| compound | unit cell volume [Å³], experimental |
|---|---|
| Ti8Se3 (C2/m, 88 atoms per cell, diffraction) | 1466 |
| Sr2Li2AlP3O12 (P21/c, 80 atoms per cell, 293 K, diffraction) | 942.5 |
| C10H10Cl6N2O2U (P-1, Z = 1, 293 K, diffraction) | 461.7 |
| Al2U (C15 Cu2Mg type, Fd-3m, Z = 8) | 464.4 |
| Pb2Cl2CO3 (phosgenite, P4/mbm, 32 atoms per cell, single crystal, X-ray diffraction) | 591.5 |
| LuAsO4 (I41/amd, Z = 4, diffraction) | 300.7 |
| Sr(RuO3)2 (P-31m, 9 atoms per cell, 7.5 K, neutron powder diffraction) | 122.6 |
| Ti4Bi2O11 (C2/c, Z = 4, diffraction) | 829.1 |
| NiFe2O4 (H1_1 (spinel type), Fd-3m, Z = 8, diffraction) | 586.4 |
| BaTi18Mn3O38 (R-3, hexagonal axes, 180 atoms per cell, diffraction) | 1970 |
| ZrAs (hexagonal, P63/mmc, 8 atoms per cell) | 160.9 |
| Sm3TiSb5 (P63/mcm, 18 atoms per cell, 295 K, diffraction) | 458.9 |
| AgTe (Pnma, Z = 16, diffraction) | 823.7 |
| Ca2CuO3 (Immm, Z = 2, diffraction) | 150.7 |
| K9Ni2O7 (P213, Z = 4, diffraction) | 1299 |
| Mg2Si (cubic C1, Fm-3m, Z = 4) | 254.7 |